{"formula": "Ni2Ti", "sg": "Cmcm", "xc": "PBEsol", "lowest zone-center optical phonon frequency (negative if imaginary) [1/cm]": 125.9}
{"formula": "half-Heusler BiPdLu", "xc": "HSE06", "lowest zone-center optical phonon frequency (negative if imaginary) [1/cm]": 115.8}
{"formula": "Nb2Pb", "sg": "I4/mmm", "xc": "vdW-DF3-opt1", "lowest zone-center optical phonon frequency (negative if imaginary) [1/cm]": 135.9}
{"formula": "GaV", "sg": "Cmcm", "case": "cell parameters taken from TaGa", "xc": "PBEsol", "lowest zone-center optical phonon frequency (negative if imaginary) [1/cm]": 52.08}
{"formula": "Ta2AgLiSe6", "sg": "R3", "xc": "MACE-MPA-0 (machine-learned potential)", "lowest zone-center optical phonon frequency (negative if imaginary) [1/cm]": 26.70}
{"formula": "InAl2Y6Mg3", "sg": "Immm", "case": "+4.5% shear, axes [010] and [001]", "xc": "PET-OMAD-S (machine-learned potential)", "lowest zone-center optical phonon frequency (negative if imaginary) [1/cm]": 43.65}
{"formula": "CdMg2Pd9", "sg": "P-3m1", "xc": "r2SCAN", "lowest zone-center optical phonon frequency (negative if imaginary) [1/cm]": 72.59}
{"formula": "Pb2SeTe", "sg": "R-3m", "xc": "r2SCAN", "lowest zone-center optical phonon frequency (negative if imaginary) [1/cm]": 14.38}
{"formula": "Ag2Te2Se", "sg": "C2/m", "xc": "HSE06", "lowest zone-center optical phonon frequency (negative if imaginary) [1/cm]": 36.39}
{"formula": "KHSe", "sg": "R3m", "xc": "PET-OMAD-S (machine-learned potential)", "lowest zone-center optical phonon frequency (negative if imaginary) [1/cm]": 86.16}
{"formula": "Ga2AlPAs2", "sg": "I-4m2", "case": "+3% strain along [100], no Poisson relaxation", "xc": "PBEsol", "lowest zone-center optical phonon frequency (negative if imaginary) [1/cm]": 81.08}
{"formula": "RuCaSi2", "sg": "P4/mmm", "xc": "HSE06", "lowest zone-center optical phonon frequency (negative if imaginary) [1/cm]": 94.15}
{"formula": "2H-WS2", "sg": "P63/mmc", "case": "pressure: 2 GPa", "xc": "rev-vdW-DF2", "lowest zone-center optical phonon frequency (negative if imaginary) [1/cm]": 32.41, "average κ_L at 300 K [W/m-K]": 124.0, "phonon thermal conductivity κ_ph in the plane normal to c at 300 K [W/m-K]": 182.7, "c-axis component of the lattice thermal conductivity tensor at 300 K [W/m-K]": 6.619, "isotopically pure lattice thermal conductivity κ_pure at 300 K, averaged over x, y and z [W/m-K]": 174.0, "experiment": "WS2 (P63/mmc) at ambient pressure: thermal conductivity = 53 W/(m K) (bilayer), thermal conductivity = 124 W/(m K) (in the basal plane, 295 K), thermal conductivity = 2.9 W/(m K) (along c, 295 K, frequency-domain thermoreflectance)"}
{"formula": "GaInCu2S4", "sg": "I-4", "case": "+3.6% shear, axes [001] and [110]", "xc": "PBEsol", "lowest zone-center optical phonon frequency (negative if imaginary) [1/cm]": 75.80}
{"formula": "Cu8NbTaTi2", "sg": "C2/m", "case": "(010) biaxial strain, ε = -2%", "xc": "PBEsol", "lowest zone-center optical phonon frequency (negative if imaginary) [1/cm]": 86.09}
{"formula": "Al3Zn3Hf2", "sg": "Pmmm", "xc": "PBEsol", "lowest zone-center optical phonon frequency (negative if imaginary) [1/cm]": 107.3}